- CoPdP (P4/nmm): DFT (r2SCAN) bulk modulus 198 GPa
- VWAsP (Pmn21): DFT (r2SCAN) bulk modulus 157 GPa
- C6H14O9 (C2/c): r²SCAN+rVV10 bulk modulus 20 GPa
- Ti2Cr3Mn (R-3m): DFT (r2SCAN) bulk modulus 189 GPa
- Ag2In8Sn (P-1): DFT (r2SCAN) bulk modulus 43 GPa
- YScTl2S4 (P2/m): DFT (r2SCAN) bulk modulus 53 GPa
- Cu3AsSe3S (Cm): DFT (r2SCAN) bulk modulus 71 GPa
- Ba2CrO3F (P4/nmm): r²SCAN+U bulk modulus 95 GPa
- LaRu2P2 (I4/mmm): DFT (r2SCAN) bulk modulus 126 GPa; vs lab value: bulk modulus = 105 GPa (ThCr2Si2-type tetragonal (uncollapsed), single crystal, high-pressure single-crystal x-ray diffraction)
- SrRhP (P21/c): r²SCAN+rVV10 bulk modulus 71 GPa
- CaSO3 (P21/c): DFT (r2SCAN) bulk modulus 70 GPa
- Al8PAs3Sb4 (R3m): DFT-PBEsol bulk modulus 62 GPa